Calculated properties

At the DFT (r2SCAN) level, ordered IrAl0.5Ga0.5 (space group Fm-3m) shows a shear modulus (Hill average) of 74.43 GPa, a Young's modulus (Hill average) of 203.3 GPa, an elastic constant C11 of 303.6 GPa, an elastic constant C12 of 226.6 GPa, an elastic constant C44 of 115.5 GPa and a Poisson's ratio (Hill average) of 0.366.

At the PET-MAD-S 1.6 (machine-learned potential) level, Rh2PtCu3 (space group Amm2) shows a shear modulus (Hill average) of 77.72 GPa, a Young's modulus (Hill average) of 204.8 GPa, a Poisson's ratio (Hill average) of 0.318, a longitudinal speed of sound in a polycrystal of 4.816 km/s, a transverse speed of sound in a polycrystal of 2.489 km/s and an elastic Debye temperature of 352.4 K.

At the PET-OMAD-S (machine-learned potential) level, ordered Rb0.25K0.25Na0.5Mg0.25Zn0.75P (space group Cm) shows a shear modulus (Hill average) of 19.02 GPa, a Young's modulus (Hill average) of 46.75 GPa, a highest zone-centre vibration of the computed cell of 339.9 cm⁻¹, an energy of mixing from K2Na2MgZn3P4 and Rb2Na2MgZn3P4 in the Fmm2 structure of 2.558 meV/atom, a Poisson's ratio (Hill average) of 0.229 and a longitudinal speed of sound in a polycrystal of 4.089 km/s.

At the MACE-MPA-0 (machine-learned potential) level, Ba2Mg2ScBi4 (space group C2/m) shows a shear modulus (Hill average) of 16.16 GPa, a Young's modulus (Hill average) of 41.97 GPa, a Poisson's ratio (Hill average) of 0.298, a longitudinal speed of sound in a polycrystal of 2.913 km/s, a transverse speed of sound in a polycrystal of 1.562 km/s and an elastic Debye temperature of 161.0 K.

According to PET-OMAD-S (machine-learned potential), Ca6SeTe5 (space group C2/m) has a shear modulus (Hill average) of 25.67 GPa, a Young's modulus (Hill average) of 63.61 GPa, a Poisson's ratio (Hill average) of 0.239, a longitudinal speed of sound in a polycrystal of 4.124 km/s, a transverse speed of sound in a polycrystal of 2.416 km/s and an elastic Debye temperature of 256.3 K.

At the DFT (PBEsol) level, MgY2SiO6 (space group R-3) shows a shear modulus (Hill average) of 73.08 GPa, a Young's modulus (Hill average) of 191.9 GPa, an elastic constant C11 of 316.5 GPa, an elastic constant C12 of 125.5 GPa and an elastic constant C13 of 80.26 GPa.

According to PET-OMat-S (machine-learned potential), Ti2WC2 (space group R3m) has a shear modulus (Hill average) of 129.4 GPa, a Young's modulus (Hill average) of 326.4 GPa, an elastic constant C11 of 435.3 GPa, an elastic constant C12 of 117.1 GPa, an elastic constant C13 of 134.5 GPa and an elastic constant C33 of 403.5 GPa.

At the MACE-MPA-0 (machine-learned potential) level, VHf2NbC4 (space group C2/m) shows a shear modulus (Hill average) of 184.7 GPa, a Young's modulus (Hill average) of 454.9 GPa, a Poisson's ratio (Hill average) of 0.232, a longitudinal speed of sound in a polycrystal of 7.251 km/s, a transverse speed of sound in a polycrystal of 4.286 km/s and an elastic Debye temperature of 629.3 K.

According to PET-MAD-S 1.6 (machine-learned potential), Nb4Ru5Pt (space group C2/m) has a shear modulus (Hill average) of 99.12 GPa, a Young's modulus (Hill average) of 258.1 GPa, a Poisson's ratio (Hill average) of 0.302, a longitudinal speed of sound in a polycrystal of 5.525 km/s, a transverse speed of sound in a polycrystal of 2.943 km/s and an elastic Debye temperature of 392.1 K.

According to PET-OMat-S (machine-learned potential), Ag4Br3I (space group I-42m) has a shear modulus (Hill average) of 5.11 GPa, a Young's modulus (Hill average) of 14.43 GPa, an elastic constant C11 of 30.88 GPa, an elastic constant C12 of 25.64 GPa, an elastic constant C13 of 25.86 GPa and an elastic constant C33 of 30.86 GPa.

According to PET-OMat-S (machine-learned potential), YReNi4 (space group F-43m) has a shear modulus (Hill average) of 35.04 GPa, a Young's modulus (Hill average) of 97.76 GPa, an elastic constant C11 of 220.3 GPa, an elastic constant C12 of 122.5 GPa, an elastic constant C44 of 27.96 GPa and a Poisson's ratio (Hill average) of 0.395.

At the SevenNet-l3i5 (machine-learned potential) level, Nb7Pt (space group R-3m) shows a shear modulus (Hill average) of 23.42 GPa, a Young's modulus (Hill average) of 67.43 GPa, an elastic constant C11 of 215.9 GPa, an elastic constant C12 of 164.3 GPa, an elastic constant C13 of 174.7 GPa and an elastic constant C33 of 212.5 GPa.

According to N12, Tl2HgSe2 (space group Pbam) has a shear modulus (Hill average) of 3.68 GPa, a Young's modulus (Hill average) of 9.98 GPa, a Poisson's ratio (Hill average) of 0.356, a longitudinal speed of sound in a polycrystal of 1.443 km/s, a transverse speed of sound in a polycrystal of 0.681 km/s and an elastic Debye temperature of 71.80 K.

At the SevenNet-l3i5 (machine-learned potential) level, Al4Ti3C6 (space group R-3m) shows a shear modulus (Hill average) of 119.8 GPa, a Young's modulus (Hill average) of 298.4 GPa, an elastic constant C11 of 360.9 GPa, an elastic constant C12 of 139.8 GPa, an elastic constant C13 of 96.37 GPa and an elastic constant C33 of 368.6 GPa.

At the DFT-LDA level, Fe2Al3 (space group P-3m1) (remark: not the ground state; doubtful) shows a shear modulus (Hill average) of 58.73 GPa, a Young's modulus (Hill average) of 144.2 GPa, an elastic constant C11 of 167.9 GPa, an elastic constant C12 of 80.02 GPa, an elastic constant C13 of 8.22 GPa and an elastic constant C33 of 265.7 GPa.

At the MACE-MPA-0 (machine-learned potential) level, Pb3GeSn2 (space group P3m1) shows a shear modulus (Hill average) of 8.68 GPa, a Young's modulus (Hill average) of 23.77 GPa, an elastic constant C11 of 42.94 GPa, an elastic constant C12 of 25.49 GPa, an elastic constant C13 of 23.49 GPa and an elastic constant C33 of 42.13 GPa.

According to SevenNet-l3i5 (machine-learned potential), Pt3Cd (space group P4/mmm) has a shear modulus (Hill average) of 41.67 GPa, a Young's modulus (Hill average) of 116.7 GPa, an elastic constant C11 of 263.4 GPa, an elastic constant C12 of 148.5 GPa, an elastic constant C13 of 175.1 GPa and an elastic constant C33 of 230.8 GPa.

At the PET-OMAD-S (machine-learned potential) level, CuInSTe (space group I212121) shows a shear modulus (Hill average) of 20.77 GPa, a Young's modulus (Hill average) of 55.67 GPa, a Poisson's ratio (Hill average) of 0.340, a longitudinal speed of sound in a polycrystal of 3.905 km/s, a transverse speed of sound in a polycrystal of 1.921 km/s and an elastic Debye temperature of 219.8 K.

At the PET-OMAD-S (machine-learned potential) level, Ag2Zn3Al3 (space group R32) shows a shear modulus (Hill average) of 36.66 GPa, a Young's modulus (Hill average) of 97.25 GPa, an elastic constant C11 of 139.1 GPa, an elastic constant C12 of 66.59 GPa, an elastic constant C13 of 73.69 GPa and an elastic constant C33 of 134.1 GPa.

At the PET-OMat-S (machine-learned potential) level, ZnAlSbS (space group R3m) shows a shear modulus (Hill average) of 26.78 GPa, a Young's modulus (Hill average) of 68.12 GPa, an elastic constant C11 of 84.44 GPa, an elastic constant C12 of 31.50 GPa, an elastic constant C13 of 26.51 GPa and an elastic constant C33 of 112.2 GPa.

At the DFT (PBEsol) level, wurtzite HgTe shows a shear modulus (Hill average) of 13.69 GPa, a Young's modulus (Hill average) of 37.01 GPa, an elastic constant C11 of 60.97 GPa, an elastic constant C12 of 35.55 GPa, an elastic constant C13 of 27.00 GPa and an elastic constant C33 of 72.58 GPa. Experimentally, HgTe (F-43m) has a shear modulus of 14.7 GPa and a Young's modulus of 39.4 GPa (290 K, Hill average from single-crystal stiffnesses).

According to PET-MAD-S 1.6 (machine-learned potential), ordered InTe0.5S0.5 (space group Pmn21) (remark: doubtful: it relaxed to a cell whose proportions differ from the given one's by over 8%) has a shear modulus (Hill average) of 16.36 GPa, a Young's modulus (Hill average) of 40.41 GPa, a highest zone-centre vibration of the computed cell of 305.5 cm⁻¹, an energy of mixing from InS and InTe in the Pnnm structure of 38.74 meV/atom, a Poisson's ratio (Hill average) of 0.235 and a longitudinal speed of sound in a polycrystal of 2.929 km/s.

At the PET-OMat-S (machine-learned potential) level, Cs3Au2Br (space group P4/mmm) shows a shear modulus (Hill average) of 6.72 GPa, a Young's modulus (Hill average) of 16.69 GPa, an elastic constant C11 of 21.93 GPa, an elastic constant C12 of 5.28 GPa, an elastic constant C13 of 4.77 GPa and an elastic constant C33 of 23.29 GPa.

According to PET-MAD-S 1.6 (machine-learned potential), ScVB4 (space group P6/mmm) has a shear modulus (Hill average) of 194.6 GPa, a Young's modulus (Hill average) of 428.6 GPa, an elastic constant C11 of 461.6 GPa, an elastic constant C12 of 30.81 GPa, an elastic constant C13 of 64.00 GPa and an elastic constant C33 of 374.7 GPa.

At the DFT (PBEsol) level, CsNa2Au3Sb2 (space group R-3m) shows a shear modulus (Hill average) of 14.09 GPa, a Young's modulus (Hill average) of 35.90 GPa, an elastic constant C11 of 46.23 GPa, an elastic constant C12 of 23.58 GPa, an elastic constant C13 of 19.53 GPa and an elastic constant C33 of 29.40 GPa.

At the PET-MAD-S 1.6 (machine-learned potential) level, ZnY2Sc (space group P4/mmm) shows a shear modulus (Hill average) of 26.93 GPa, a Young's modulus (Hill average) of 68.27 GPa, an elastic constant C11 of 87.40 GPa, an elastic constant C12 of 26.22 GPa, an elastic constant C13 of 38.79 GPa and an elastic constant C33 of 60.37 GPa.

At the PET-OMat-S (machine-learned potential) level, FeMoCoPt (space group P4/nmm) ((1+1) SL) shows a shear modulus (Hill average) of 89.66 GPa, a Young's modulus (Hill average) of 232.5 GPa, a Poisson's ratio (Hill average) of 0.297, a longitudinal speed of sound in a polycrystal of 4.975 km/s, a transverse speed of sound in a polycrystal of 2.675 km/s and an elastic Debye temperature of 373.9 K.

According to DFT (PBEsol), CaTaNO2 (space group P4mm) has a shear modulus (Hill average) of 61.40 GPa, a Young's modulus (Hill average) of 159.1 GPa, an elastic constant C11 of 332.5 GPa, an elastic constant C12 of 76.69 GPa, an elastic constant C13 of 110.1 GPa and an elastic constant C33 of 108.2 GPa.

At the SevenNet-l3i5 (machine-learned potential) level, MoCo6Ga (space group P4/mmm) shows a shear modulus (Hill average) of 78.82 GPa, a Young's modulus (Hill average) of 207.2 GPa, an elastic constant C11 of 315.9 GPa, an elastic constant C12 of 64.33 GPa, an elastic constant C13 of 168.1 GPa and an elastic constant C33 of 248.6 GPa.

At the PET-OMat-S (machine-learned potential) level, PtRh5Al6 (space group Cmmm) shows a shear modulus (Hill average) of 69.07 GPa, a Young's modulus (Hill average) of 184.6 GPa, a highest zone-centre vibration of the computed cell of 382.4 cm⁻¹, a Poisson's ratio (Hill average) of 0.336, a longitudinal speed of sound in a polycrystal of 5.642 km/s and a transverse speed of sound in a polycrystal of 2.804 km/s.

According to r2SCAN+rVV10, Sb4SeS2 (space group R-3m) has a shear modulus (Hill average) of 21.06 GPa, a Young's modulus (Hill average) of 53.22 GPa, an elastic constant C11 of 92.37 GPa, an elastic constant C12 of 33.30 GPa, an elastic constant C13 of 26.58 GPa and an elastic constant C33 of 32.55 GPa.

At the PET-OMat-S (machine-learned potential) level, CoNi5Si3 (space group I-4m2) shows a shear modulus (Hill average) of 63.29 GPa, a Young's modulus (Hill average) of 169.8 GPa, an elastic constant C11 of 266.5 GPa, an elastic constant C12 of 131.4 GPa, an elastic constant C13 of 138.0 GPa and an elastic constant C33 of 258.9 GPa.